sodium thallium indium iodide (Na2TlInI4) (P2/m) was studied in MACE-MPA-0 (machine-learned potential), where its atomic volume equals 40 A^3/atom.
In the lab, Cl (Cmce) shows a volume of 29.12 Å³/atom (160 K, diffraction). chlorine (Pbca) was studied in HSE06+D3, where its atomic volume equals 33 A^3/atom.
Within r²SCAN with HSE06 band edges, a V_F center in SbO2F (Cc) (at the chemical potentials of the host's decomposition phases) (remark: further charges may be stable) is found to have an E_form (E_F at midgap) of 1.09 eV.
barium dodecahydro-closo-dodecaborate (P31c) was studied in DFT-r2SCAN, where its Fröhlich coupling constant α for electrons equals 2.65, its stabilisation energy of the electron polaron equals 59 meV, its e⁻ polaron eff. mass equals 1.1 m₀ and its average ħω_LO equals 21 meV.
Within PBEsol+DMFT, intermetallic FeMn2CoAl2 (I4/mmm) is found to have a largest long-lived d-shell local moment in the paramagnetic state of 2.709 μB and a max. instantaneous d moment of 3.040 μB.
Within DFT-r2SCAN, niobium cobalt aluminum silicide (Nb3CoAl3Si2) (P-62m) is found to have a ΔE_f of -0.5 eV atom⁻¹.
intermetallic KLiTlBi (R3m) was studied in DFT-HSE06, where its calculated E_g equals 0.3 eV.
ScHf2ZrN4 (P2/m) was studied in DFT-r2SCAN (remark: metallic, and in good metals electrons carry most of the heat), where its Pugh ratio (K/G) equals 1.46, its longitudinal acoustic velocity equals 7.10 km s⁻¹, its S-wave velocity V_S equals 4.25 km s⁻¹, its Debye sound velocity v_D equals 4.70 km s⁻¹, its Debye temperature equals 618 K and its κ_L,min equals 1.7 W/(m·K).